1. potassium iodide (KI) (Fm-3m), external pressure of 3 GPa: GW (G₀W₀@PBE) calculated electronic band gap 6.4 eV [observed: KI (rocksalt, Fm-3m) at ambient pressure: band gap 6.2 eV]